Calculated properties

| compound | space group | system | expt. | method | volume per atom [Å³/atom] |
|---|---|---|---|---|---|
| GaNi4Y | Cmmm | - | - | r2SCAN | 13.8 |
| SnGa2Zn2 | P-3m1 | - | - | LDA | 18.9 |
| lithium tungsten oxide-IV | - | - | volume = 10.36 Å³/atom (diffraction) | r2SCAN | 10.3 |
| Zr2Sc3Sb3 | P63/mcm | - | - | r2SCAN | 22.9 |
| CoNb4Ge | P4/mcc | - | - | r2SCAN | 16.3 |
| Ca3Sc8ThO16 | Pm | - | - | r2SCAN | 12.0 |
| orthorhombic germanium monosulfide | Pnma | -1.6% uniaxial strain along [001] | unstrained GeS (Pnma): volume = 20.54 Å³/atom (diffraction) | rVV10 | 22.0 |
| Mo4W3V2 | P-3m1 | - | - | r2SCAN | 15.2 |
| ZrHf2O | Cc | +0.5% biaxial strain in the (001) plane | - | PBEsol | 17.1 |
| Ti3FeLa2Sr2SiN7 | P21/m | - | - | r2SCAN | 15.2 |
| Rb2TaSBr5 | I4mm | - | - | PET-OMat-S+D3(BJ) (machine-learned potential) | 31.8 |
| Zn2MgSSe2 | I-4m2 | +1% biaxial strain in the (100) plane | - | BEEF-vdW | 24.1 |